First-principles data

compound & space group & case & method & result & observed \\
\hline
C1 Cl1 La1 N2 & P2$_{1}$/m, monoclinic & - & r²SCAN & cell volume per atom 16.1 Å³/atom & volume = 15.92 Å³/atom (diffraction) \\
O10 Sn4 Ti1 & P-1, triclinic & electrons as charge carriers & r2SCAN+SOC & max. power factor/τ (T = 300 K) 5.5 ×10¹⁰ W/(m K² s); max. power factor/τ (T = 600 K) 7.4 ×10¹⁰ W/(m K² s); max. power factor/τ (T = 900 K) 7.7 ×10¹⁰ W/(m K² s) & - \\
Mo1 Rh3 Ti4 & I4/mmm, tetragonal & - & r²SCAN & spectral reflectance R(λ) at 450 nm 58 %; spectral reflectance R(λ) at 550 nm 60 %; spectral reflectance R(λ) at 633 nm 58 %; spectral reflectance R(λ) at 650 nm 58 % & - \\
Li3Zn2SbO6 & C2/m & electrons & HSE06+SOC & thermoelectric power (TEP) at 600 K with doping of 1e+18 per cubic centimetre -473 μV K⁻¹; thermoelectric power (TEP) at 600 K with doping of 1e+19 per cubic centimetre -278 μV K⁻¹; thermoelectric power (TEP) at 600 K with doping of 1e+20 per cubic centimetre -110 μV K⁻¹ & - \\